Calculations on Pnma BaCu2S2(001) on Pnma LaScO3(111) with r2SCAN+rVV10 with HSE06 band edges yield a valence offset (film less substrate) of 2.20 eV and a conduction offset (film less substrate) of -1.61 eV.

With HSE06+BSE, we obtain for tetrafluorogermane (GeF$_4$) (space group I-43m) a binding energy of the lowest direct exciton of 3.803 eV, an energy of the lowest bright exciton of 5.413 eV and a refractive index at 589 nm with excitons of 1.416.

Calculations on ordered Cs$_{0.5}$Rb$_{1.5}$MgPb (space group Pm) (absolute temperature 300 K) with DFT-r2SCAN yield a lattice thermal conductivity within one 100 nm grain (a) of 0.34 W/(m K), a lattice thermal conductivity within one 100 nm grain (b) of 0.58 W/(m K) and a lattice thermal conductivity within one 100 nm grain (c) of 0.36 W/(m K).

Calculations on Sr$_3$CoScO$_6$ (space group R-3c) with r2SCAN+U yield a highest phonon frequency of 631 cm-1, a highest longitudinal phonon frequency at gamma of 631 cm-1, a mean phonon frequency of 323 cm-1, a Debye temperature of the mean phonon frequency of 620 K, a widest phonon gap of 0 cm-1 and a zero point energy of 60.1 meV/atom.

Calculations on RuBi$_4$Br$_2$ (space group C2/m) with r2SCAN+rVV10 yield a mean Bader basin volume (Ru) of 18.5 Å³, a mean Bader basin volume (Bi) of 31.0 Å³ and a mean Bader basin volume (Br) of 38.4 Å³.

With DFT-r2SCAN, we obtain for neutral antisite palladium on the gallium sublattice (Pd$_{Ga}$) in Y$_2$PdGa (space group Fm-3m) (32-atom supercell) a mean outward shift of the defect site's first shell of neighbours of -0.041 Å and a largest shift of a host atom of 0.090 Å.

Calculations on cubic SrS(100) deposited on cubic PbS(100) with r2SCAN+rVV10 yield a work of separation of 0.93 J/m² and a shortest distance across of 2.98 Å.

With r2SCAN+U, we obtain for ordered Ba$_{0.5}$Ca$_{0.5}$Fe$_2$O$_4$ (space group P-31m) an elastic constant (C11) of 171 GPa, an elastic constant (C12) of 99.8 GPa, an elastic constant (C13) of 65.6 GPa, an elastic constant (C33) of 141 GPa, an elastic constant (C44) of 45.2 GPa and an elastic constant (C15) of 2.7 GPa.

With DFT (LDA), we obtain for NbPt$_3$ (space group I4/mmm) (under biaxial strain of +1.2% in the (001) plane) a mean Fermi velocity of 4.423 10⁵ m/s.

With PBEsol+DMFT, we obtain for vanadium monoantimonide (VSb) (space group P6/mmm) a largest lasting moment of a d shell in the paramagnet of 0.381 μB, a largest instantaneous moment of a d shell of 1.919 μB and a mass enhancement of the quasiparticles of 1.423.

In the lab, BeAlSiO4(OH) (P21/c) shows c = 4.633 Å (euclase, monoclinic, single crystal, 300 K, P21/a setting, single-crystal XRD, on the paper's own axes). Calculations on euclase (BeAlSiO$_4$(OH)) with rVV10 yield a lattice constant a of 4.678 Å, a lattice constant b of 14.473 Å, a lattice constant c of 4.832 Å and a cell angle β of 100.32 degrees.

As measured, NaTaO3 (orthorhombic perovskite, Pnma) has a formation enthalpy of -1378 kJ/mol (powder, 298 K, oxide melt solution calorimetry with thermochemical cycle). Calculations on NaTaO3 (space group R3c) with SevenNet-l3i5 (machine-learned potential) yield a formation energy of -2.65 eV per atom.

With r2SCAN+rVV10, we obtain for celecoxib form III (C$_{17}$H$_{14}$F$_3$N$_3$O$_2$S) an energy above hull of 299 meV/atom, a cohesive energy of 5.01 eV/atom and a density of 1.62 g/cm³.

Calculations on MgFeRh$_2$ (space group Fm-3m) with DFT-r2SCAN yield a colour CIELAB (L*) of 82, a colour CIELAB (a*) of 0.00, a colour CIELAB (b*) of -1 and a colour CIELAB (C*) of 1.

With r2SCAN+U, we obtain for CaAgFeF$_6$ (space group P4$_2$nm) an energy above hull of 40 meV/atom and a density of 3.99 g/cm³.

Calculations on ordered Sr$_{0.5}$Ca$_{0.5}$OHBr (space group P3m1) with DFT-r2SCAN yield a distance to the next valence band of 0.00 eV.

Calculations on a nitrogen substitutional on tin (N$_{Sn}$) in Nb$_2$NiRuSn$_2$ (space group I-42d) (in the growth environment that most promotes this defect) with r2SCAN with HSE06 band edges (remark: further charges may be stable) yield a formation energy with Fermi level at valence band top (charge +1) of 5.64 eV, a formation energy with Fermi level at valence band top (charge 0) of 6.01 eV and a formation energy with Fermi level at valence band top (charge -3) of 7.81 eV.

Calculations on (NH$_4$)$_2$CuCl$_4$·2H$_2$O (space group P4$_2$/mnm) with r2SCAN+rVV10 yield a nearest neighbours (H–O) of 0.99 Å, a nearest neighbours (N–H) of 1.03 Å, a nearest neighbours (Cu–O) of 1.93 Å and a nearest neighbours (H–Cl) of 2.08 Å.

With DFT-r2SCAN, we obtain for V$_6$Mo$_5$Ir (space group Immm) a volume of 14.2 Å³ per atom.

Calculations on hole-type charge carriers in Na$_5$Y$_4$Si$_4$O$_{16}$F (space group I-4) with HSE06 with spin–orbit coupling (remark: The holes are so heavy that they may hop rather than move in bands, which the calculation assumes) yield a Seebeck coefficient at 300 K (doping 1e+18 per cm³) of 765 μV/K, a Seebeck coefficient at 300 K (doping 1e+19 per cm³) of 567 μV/K, a Seebeck coefficient at 300 K (doping 1e+20 per cm³) of 370 μV/K and a Seebeck coefficient at 300 K (doping 1e+21 per cm³) of 185 μV/K.

Calculations on orthorhombic Ir2 Sb2 Sc1 Ta1 (space group Pmn21, No. 31) with DFT-PBEsol yield an electron effective mass of 0.59 electron masses.

With r2SCAN+rVV10, we obtain for melt-quenched amorphous Ge$_{42}$Se$_{29}$Te$_{29}$ (remark: a learned potential made the glass) a harmonic heat capacity (500 K) of 0.272 J/(g K) and a harmonic heat capacity (600 K) of 0.273 J/(g K).

Calculations on Lu$_2$MoCo$_2$ (space group Immm) with DFT-r2SCAN yield a magnetic moment of 0.00 μB per atom.

With r2SCAN+rVV10 with HSE06 band edges, we obtain for the tetragonal HfO$_2$(101)/orthorhombic Rb$_2$PtS$_2$(011) heterojunction a valence offset (film less substrate) of -2.66 eV and a conduction offset (film less substrate) of 1.24 eV.

Calculations on the Tl impurity in Cu at T = 600 K with DFT-r2SCAN yield a free energy of segregation to grain boundaries of -0.718 eV, a segregation energy at the deepest site of -1.13 eV and a volume added per dissolved atom of 12.2 Å³.

With DFT-r2SCAN, we obtain for neutral hydrogen in an interstitial position (H$_{i}$) in Rb$_2$Ba$_3$Cu$_2$Sb$_2$S$_{10}$ (space group C2/m) (38-atom supercell) a largest shift of a host atom of 0.576 Å.

With r2SCAN+U, we obtain for Ba$_2$YCoO$_5$ (space group P2$_1$/c) a field gradient Vzz (Y) of 9.32 ×10²¹ V/m², a field gradient's asymmetry (Y) of 0.26, a field gradient Vzz (Co) of -11.9 ×10²¹ V/m², a field gradient's asymmetry (Co) of 0.57, a quadrupole coupling size (Co) of 121 MHz and a highest NQR line (Co) of 25.1 MHz.

Calculations on NaTi2(PO4)3 (space group R-3c) with DFT-r2SCAN yield a formation energy of -2.78 eV per atom.

With DFT-r2SCAN, we obtain for a neutral Ga vacancy in FeCo4Ga3 (space group P4/mmm) (site 1b at 0 0 0.5, Ga-rich) (remark: ends as Co on Ga's site beside a vacancy of Co) a unrelaxed formation energy of 2.55 eV and a change of net moment of 2.7 μB.

With LAK, we obtain for BaPd$_2$AsSb (space group I4/mmm) (remark: doubtful: it includes the strain energy of another functional's geometry) a formation energy of -0.76 eV per atom.

Calculations on ordered Mg$_{0.75}$Zn$_{0.25}$O (space group Pmmm) with r2SCAN0 yield a computed smallest direct gap of 6.641 eV.

Calculations on Fe$_2$CuAl$_3$ (space group P4/mmm) with DFT (LDA) yield a density of states within about 0.2 eV of the Fermi level of 0.814 states/eV per atom, a spin polarisation near the Fermi level of -24.88 % and a largest spin moment on one atom of 0.204 μB.